Compound, Space group, Functional, Result, experimental value
SrSiO3, Pna21, r²SCAN, elastic shear modulus 22.1 GPa; Young modulus 59.4 GPa; lateral contraction ratio ν 0.34; crystal density 3.18 g/cm³; bulk modulus −V(∂P/∂V) 62.0 GPa; A^U 3.4, "SrSiO3 (Pm-3m): bulk modulus 211 GPa (diamond-anvil cell P-V data); SrSiO3 (monoclinic, C2/c): density 3.65 g/cm³"
AlAgGeSe4, No. 82, r²SCAN, elastic shear modulus 19 GPa; Young modulus 47 GPa, -